First-principles data

CrRhAl$_5$ (#123) by DFT-r2SCAN → B$_0$ 110 GPa
NF3 (R3c), (01-18) surface by r²SCAN+rVV10 → surface energy per unit area 0.1 J/m2
boron sulfide (#36), [100] axis strained uniaxially by +1% by DFT-PBEsol → strain energy per atom 0.699 meV/atom, axial stress under uniaxial loading (tensile positive) 1.595 GPa
BaCu$_2$V$_2$O$_8$ (#122) by r²SCAN+U → volume per atom 13 A^3/atom [experiment: volume 12.72 Å³/atom (diffraction)]
kalsilite KAlSiO$_4$ (#159) by DFT-r2SCAN → ab-plane hole mass 7.7 mₑ, effective mass of holes in the c direction 1.2 mₑ
Cu$_2$TiSn (#194) by DFT-r2SCAN → magnitude of the Ti quadrupole coupling constant 0.670 MHz, position of the highest-frequency peak in the titanium NQR spectrum 0.144 MHz, V$_{zz}$(Sn) 4.61 ×10²¹ V/m², η of the EFG at Sn 0.00
Sn$_2$HfO$_4$ (#135) by DFT-PBEsol → C$_{13}$ 30.56 GPa, C$_{33}$ 169.1 GPa, C$_{44}$ 21.21 GPa, ν$_{VRH}$ 0.381
Y$_2$ScInS$_6$ (#146), V$_\text{In}$ center, under the most favorable growth conditions for the defect by r²SCAN with HSE06 band edges (remark: further charges may be stable) → midgap formation energy 2.07 eV
KBaHI$_2$ (#129) by r²SCAN+rVV10 → energy above the ground-state hull 27 meV/atom, atomization energy per atom 3.21 eV per atom, D$_{calc}$ 4.20 g/cm^3, formation energy with SOC -1.521 eV per atom
TlBaI3 (R-3) by r²SCAN+rVV10 → V$_{zz}$(I) -6.36 ×10²¹ V/m², η of the EFG at I 0.32, magnitude of the I quadrupole coupling constant 106 MHz, position of the highest-frequency peak in the iodine NQR spectrum 31.1 MHz
MoTiO4F2 (#6) by r²SCAN+rVV10 → D$_{calc}$ 4.26 g/cm^3, decomposition energy ΔE$_d$ (compound minus competing phases) 39 meV/atom, atomization energy per atom 5.81 eV per atom
NbRhAg$_2$ (#123) by DFT-PBEsol (remark: without LO-TO splitting) → highest Γ-point phonon frequency 221 cm^-1
lithium zirconium nitride (#164), at a temperature of 300 K by DFT-r2SCAN → grain-interior phonon thermal conductivity parallel to a at 100 nm grain size 11 W m⁻¹ K⁻¹, intragrain lattice thermal conductivity along b for a grain size of 100 nm 11 W m⁻¹ K⁻¹, lattice thermal conductivity along the c axis within a single 100 nm grain 5.0 W m⁻¹ K⁻¹
NaAlGeSe$_3$ (#11) by r²SCAN+rVV10 → in-plane m$_e$* 0.31 mₑ, electron DOS mass m$_{de}$ 0.90 mₑ, conduction band effective density of states N$_c$ at 300 K 2.1e+19 cm⁻³, energy separation between the two lowest conduction bands 0.77 eV, effective mass of holes 0.86 mₑ, in-plane hole effective mass 0.61 mₑ
AgBi$_2$F$_{12}$ (#2) by r²SCAN+rVV10 → high-frequency edge of the phonon DOS 611 cm^-1, highest zone-centre LO frequency 611 cm^-1, mean phonon frequency 257 cm^-1, Debye temperature Θ$_D$ based on the mean phonon frequency ⟨ω⟩ 493 K, width of the widest forbidden frequency range between phonon bands 27 cm^-1, ZPVE 47.8 meV/atom
MgHfPd4Zn2 (P4/mmm) by DFT-r2SCAN → single-crystal elastic constant C11 233 GPa, single-crystal elastic constant C12 69.7 GPa, single-crystal elastic constant C13 128 GPa, single-crystal elastic constant C33 188 GPa, single-crystal elastic constant C44 58.2 GPa, single-crystal elastic constant C66 2.4 GPa
Mn$_2$AlGaGe$_2$ (#74), FM spin arrangement by DFT-HSE06 → computed band gap 0.0 eV
Am$_2$SnS$_5$ (#55) by DFT-HSE06 → computed direct band gap 0.43 eV
skutterudite UPt$_4$Ge$_{12}$ by DFT-r2SCAN → D$_{calc}$ 9.78 g/cm^3
YC3O6H3 (R3m), N substituting for O (2-fold site), 1 in 12 by DFT-r2SCAN → length of lattice vector a 10.42 Å, c 3.931 Å, mean distance between the dopant and the closest atom 1.272 Å, ΔV$_{atom}$/V$_{atom}$ 0.851 %
Ag$_4$SbSe (#123) by DFT-r2SCAN → E$_{form}$ 0.0 eV per atom
CrPt$_3$ (#139), 90° spin spiral by DFT-PBEsol → density of electronic states g(E) within roughly 0.4 eV on either side of the Fermi level 1.079 states/eV per atom, largest local spin magnetic moment μ$_{spin}$ 2.256 μ_B, E − E(FM start) -37.86 meV per Cr atom [experiment: CrPt3 (Pm-3m): ordered moment 2.88 μB (for Cr, polarized neutron diffraction)]
Li$_3$DyY$_2$S$_6$ (#12) by DFT-r2SCAN → E$_{form}$ -2.1 eV per atom
C$_{13}$H$_7$Cl$_2$N$_2$O$_2$ (#2) by DFT-HSE06 → largest unsigned sphere-projected magnetic moment among oxygen sites 0.20 μ_B
LiSbS$_2$ (#148) by DFT-r2SCAN → electron polaron coupling constant α 1.85, stabilisation energy of the electron polaron 64 meV, m*$_{pol}$ (electron) 1.3 mₑ, hole Fröhlich coupling constant 1.73, E$_{bind}$ of the hole polaron 60 meV, hole polaron effective mass 1.2 mₑ
VS$_2$I$_2$ (#2) by DFT-HSE06 → computed band gap 2.1 eV
V$_{10}$Si$_6$C (#162) by DFT-r2SCAN → shear modulus of elasticity 146 GPa, Young's modulus (Y) 358 GPa, Poisson ratio (ν) 0.22, D$_{calc}$ 5.48 g/cm^3, B 214 GPa, universal anisotropy factor A$_U$ 0.04
TaMo$_5$ (#65), under 15 GPa by DFT-HSE06 → volume per atom 15 A^3/atom
InTaF$_6$ (#166) by DFT-r2SCAN → net magnetic moment μ 0.0 μ_B/atom
tetragonal silver indium sulfide by DFT-r2SCAN → E$_{form}$ -0.6 eV per atom
pyroxene SrCoGe$_2$O$_6$ by r²SCAN+U → B$_0$ 109 GPa
CdHg3STe3 (Pmm2) by DFT-r2SCAN → volume per atom 33 A^3/atom